r2SCAN+U+rVV10 predicts that NaW2O2Br6 (Imm2) has a volume of 24.3 Å³/atom.

r2SCAN meta-GGA predicts that Pb5Zr3Ti2O15 (R3m) has a volume of 13.8 Å³/atom.

PET-OMAD-S (machine-learned potential) gives cubic PbHfO3 (Pm-3m) a volume of 13.9 Å³/atom. Experimentally, PbHfO3 (Pbam) has a volume of 14.12 Å³/atom (diffraction).

r2SCAN meta-GGA gives lacunar spinel GaMo4S8 (F-43m) a volume of 18.1 Å³/atom. As measured, it has a volume of 17.77 Å³/atom (diffraction).